Simulation summary

When Na₄Br₃Cl [Pm3̄m, no. 221] is calculated with rSCAN, the electron effective mass m* is 0.34 mₑ.
In experiments on InP (F-43m), the electron mobility is 4600 cm²/(V s) (cubic, 300 K) and the hole mobility is 200 cm²/(V s) (300 K, handbook's upper value for pure samples). We ran PBEsol on HSE06 bands with spin–orbit coupling on zinc-blende InP [F-43m] and found that its electron mobility averaged over all directions at 300 K is 3717 cm²/(V s), its average electron mobility in the strained plane at 300 K is 3717 cm²/(V s), its cross-plane electron mobility (normal to the strained plane, 300 K) is 3717 cm²/(V s), its 300 K hole mobility μ_p, avg. over crystal directions is 169.5 cm²/(V s), its ⟨μ_h⟩ in the strained plane (300 K) is 169.5 cm²/(V s) and its hole mobility μ_⊥ at 300 K (perpendicular to the strain plane) is 169.5 cm²/(V s).
We ran DFT (LDA) on K₆MnSe₄ [P6₃mc, no. 186] (AFM stacking of FM (0001) layers) and found that its largest on-site spin moment is 4.017 μ_B.
We ran DFT (LDA) on Ge₂SiC [P4̄m2, no. 115] (under biaxial strain of -1.5% in the (001) plane) and found that its N(E) within ~0.2 eV of E_F is 0.068 states/eV per atom.
When MgZn₂SSe₂ [I4̄m2, no. 119] is calculated with DFT-PBEsol, the c13 is 52.37 GPa, the c33 is 85.42 GPa, the c44 is 28.72 GPa, the ν (Hill average) is 0.336, the polycrystalline P-wave velocity is 4.683 km s⁻¹ and the v_t (polycrystal) is 2.330 km s⁻¹.
When Ca₂P₂S₆ [P2₁/c, no. 14] is calculated with an estimate of Ce³⁺'s light (PBEsol ΔSCF and a learned potential's force constants), the estimated ΔE_Stokes(Ce³⁺) is 0.49 eV and the est. emission FWHM per band (Ce³⁺ doublet, 300 K) is 273 meV.
When OsO2 (P42/mnm) is measured, the volume is 10.75 Å³/atom (diffraction) and the formation enthalpy is -70.4 kcal/mol (298 K). When OsO₂ [I4/m, no. 87] (compare: structure) is calculated with DFT-PBEsol, the PBEsol equilibrium volume is 11.33 Å3/atom and the PBEsol formation energy is -0.890 eV per atom.
We ran PBEsol with the coupling to phonons on Sc3BeAl3Ge2 [P-62m] and found that its electronic heat capacity coefficient γ_el is 10.96 mJ/(mol K²).
When Cu2SnS3 (Cc) is measured, the formation enthalpy is -264 kJ/mol (from its formation enthalpy from sulphides). When Cu2SnS3 [Cc] is calculated with r2SCAN+rVV10, the heat of formation is -0.4 eV per atom.
Experiment gives MgSiO3 (R-3) a formation enthalpy of -1490 kJ/mol (ilmenite, 298 K). We ran DFT-PBE on ilmenite-type MgSiO₃ and found that its heat of formation is -2.7 eV per atom.
When RbNaPb2O3 [R32] (temperature: 300, carriers: holes, doping: 19) is calculated with DFT (r2SCAN), the optical dielectric constant (AMSET input) is 4.4, the total (electronic + ionic) dielectric constant passed to AMSET is 9.4, the effective polar optical phonon energy is 38 meV and the longitudinal modulus used as AMSET input is 50 GPa.
When Ca2GaAlSi2 [P-6m2] is calculated with PBEsol with the coupling to phonons, the electronic heat capacity coefficient γ_el is 7.83 mJ/(mol K²).
When CuAl2-type CuIn₂ [I4/mcm, no. 140] is calculated with MACE-MPA-0 (machine-learned potential) (remark: without LO-TO splitting), the highest Γ-point phonon frequency is 152 cm-1.
We ran r2SCAN+rVV10 on CuFeI3 [C2221] and found that its density is 5.16 g cm⁻³ and its atomization energy per atom is 2.93 eV per atom.
We ran r2SCAN with spin-orbit coupling on Sb₂SeI [P3̄m1, no. 164] and found that its electronic band gap (r2SCAN meta-GGA, SOC included) is 0.28 eV.
When a neutral N vacancy (site 2 of 2) in Sc2AlN3 [Immm] (30-atom cell, from the pure elements) is calculated with PET-OMat-S (machine-learned potential), the formation enthalpy is 3.7 eV.